First-principles data

rock-salt NaH, at 12 GPa / GGA-PBEsol / Hill-averaged shear modulus G_H 34.68 GPa / E_VRH 88.27 GPa / stiffness matrix element C11 133.4 GPa / stiffness matrix element C12 30.38 GPa / stiffness matrix element C44 26.48 GPa
BiAs3Te6 in R-3m, No. 166 / r2SCAN+rVV10 / net magnetic moment μ 0.00 Bohr magnetons per atom
NiAlCrO4 in P4122 / r2SCAN+U / highest magnetic moment on any atom 2.43 Bohr magnetons / volume magnetization μ_0M 0.00 T / energy change from FM to the most stable non-FM ordering -9 meV per magnetic atom
NaCuS in P63/mmc, gap: HSE06, wavelength: 589, thickness: 500 / r2SCAN with spin-orbit coupling, by independent particles and with the shift to HSE06's gap, where absorption reaches 1 per μm / optical absorption edge (taken at α = 1 μm⁻¹, SOC included) 1.50 eV
LaCl3 in Pm-3m, No. 221 / r2SCAN+rVV10 / mass density 3.97 g/cm^3 / signed distance to the hull of all other phases (positive above) 211 meV atom⁻¹ / E_coh 4.70 eV/atom [measured: LaCl3 (P63/m): cohesive energy 4.84 eV per atom (heats of formation); LaCl3 (hexagonal, P63/m): density 3.842 g/cm³ (293 K)]
GaScN2 in P3m1 / vdW-DF-cx / theoretical min. direct gap 2.258 eV
VTe2, 2D slab, bilayer, parallel stacking, Te above a hollow site / rev-vdW-DF2 / net magnetic moment μ 0.30 Bohr magnetons per atom
YFeO3 in R3c, No. 161 / r²SCAN / mass density 5.51 g/cm^3 / signed distance to the hull of all other phases (positive above) 47 meV atom⁻¹ / E_coh 6.23 eV/atom [measured: YFeO3 (perovskite, Pnma): density 5.667 g/cm³ (from unit-cell volume)]
A15-type V3Ge, in the unit cell of V3Si / GGA-PBEsol / mean nearest-neighbour distance 2.394 Å / average distance from the Ge site to its 12 nearest neighbors 2.600 Å
zinc-blende CdS in F-43m, +3.6% uniaxial strain along [111] / GGA-PBEsol / lowest q = 0 optical phonon frequency ν_opt (minus sign if imaginary) 226.9 cm^-1 / directionally averaged lattice thermal conductivity κ_L at 300 K 15.78 W/mK / in-plane (⊥ c) lattice thermal conductivity at 300 K 14.97 W/mK / lattice thermal conductivity parallel to c (300 K) 17.41 W/mK / κ_l,avg (300 K, no isotope scattering) 16.53 W/mK [measured: unstrained CdS (greenockite, P63mc): thermal conductivity 14 W/(m K) (in the basal plane); unstrained CdS (phase not stated): thermal conductivity 0.16 W/(cm K) (300 K, lattice part); unstrained CdS (wurtzite, P63mc): thermal conductivity 0.2 W/(cm K) (along c)]
Li3Sb in Fm-3m, No. 225, uniaxial [111] strain of +1% / r²SCAN / average volume per atom 17.6 Å³ per atom [measured: unstrained Li3Sb (Fm-3m): volume 17.64 Å³/atom (diffraction)]
orthorhombic CrVO4 / GGA-PBE / mass density 3.93 g/cm^3 / E_coh 5.87 eV/atom
TlBiS2 in P63/mmc, No. 194 / r²SCAN / electron effective mass in the lightest direction 0.20 m₀ / heaviest principal electron mass 0.23 m₀ / electron density-of-states effective mass 0.46 m₀ / splitting between the lowest and next conduction bands at the conduction band minimum 1.11 eV / smallest vertical gap to the next band up among states near the conduction band edge 0.68 eV / hole effective mass in the lightest direction 0.23 m₀
P8Cl in C2/m / r2SCAN+rVV10 / mass density 2.54 g/cm^3 / signed distance to the hull of all other phases (positive above) 15 meV atom⁻¹ / E_coh 3.41 eV/atom
Na2TlAgF6 in R3 / r²SCAN / high-frequency dielectric constant ε_∞ (r2SCAN) 2.39
Pb2CrO5 in C2/m / GGA-PBE / mass density 6.58 g/cm^3 / signed distance to the hull of all other phases (positive above) -37 meV atom⁻¹ / E_coh 4.78 eV/atom [measured: density 7.073 g/cm³ (phoenicochroite, from unit cell, X-ray)]
NaSbBr6 in R-3, No. 148 / r2SCAN+rVV10 / average volume per atom 30.7 Å³ per atom
InScAl2N4 in I-4, No. 82 / GGA-PBEsol (remark: without LO-TO splitting) / highest phonon wavenumber at q = 0 (without LO–TO splitting) 673 cm^-1
Zr6FeSb2 in P-62m, No. 189 / r²SCAN / mass density 7.26 g/cm^3 / signed distance to the hull of all other phases (positive above) -4 meV atom⁻¹ / E_coh 5.42 eV/atom / N(E_F) 0.64 per eV per atom
LuAg2ScO4 in P2/m, No. 10 / r²SCAN / mass density 7.07 g/cm^3 / signed distance to the hull of all other phases (positive above) 10 meV atom⁻¹ / E_coh 5.66 eV/atom
TiAgGa2 in P-6m2, No. 187 / GGA-PBEsol / orientationally averaged ρλ figure of merit 15.59 10⁻¹⁶ Ω m² / basal-plane ρλ 12.27 10⁻¹⁶ Ω m² / bulk resistivity × MFP, c direction 33.99 10⁻¹⁶ Ω m² / Hill-averaged Poisson ratio 0.284 / speed of sound (longitudinal, polycrystalline) 4.977 km s⁻¹ / transverse acoustic velocity v_T in polycrystalline form 2.732 km s⁻¹
Mg3Zr2N3 in I4/mmm, No. 139 / LDA / mass density 4.58 g/cm^3 / N(E_F) 0.20 per eV per atom
Ba2MgP2 in Cmc21, No. 36 / HSE06 / net magnetic moment μ 0.00 Bohr magnetons per atom
GaAlBAs3 in P3m1, No. 156, (11-20)-plane biaxial strain: +1% / GGA-PBEsol / strain-induced change in total energy 2.263 meV atom⁻¹ / ⟨σ_∥⟩ (tension positive) 1.827 GPa
NiVO3 in C2/m, No. 12 / r²SCAN / highest magnetic moment on any atom 1.60 Bohr magnetons / volume magnetization μ_0M 0.00 T / energy change from FM to the most stable non-FM ordering -17 meV per magnetic atom
BaSmCu2O5 in P4/mmm, No. 123 / r²SCAN / formation energy from the elements -2.10 eV/atom
Tm3Mg in Fm-3m / GGA-PBE / shear modulus G 14 GPa / tensile modulus 38 GPa
−1% strained diamond (111) with a mixed 2:1 H/CH3 termination / GGA-PBEsol / grafting energy (ΔE_graft) 0.368 eV per site
PtS2Cl6 in P-1 / r2SCAN+D4 / mass density 3.44 g/cm^3 / signed distance to the hull of all other phases (positive above) 49 meV atom⁻¹
InSbSeTe2 in R3m, No. 160, 2D slab, 2-layer-thick film / PET-MAD-S 1.6+D3(BJ) (machine-learned potential) / cleavage energy E_cl 0.39 J/m^2
ScInN2 in P4/mmm, No. 123 / PET-OMat-S (machine-learned potential) / formation energy from the elements -0.79 eV/atom
GdBiCo2O6 in Pmc21, No. 26 / r²SCAN / average volume per atom 10.8 Å³ per atom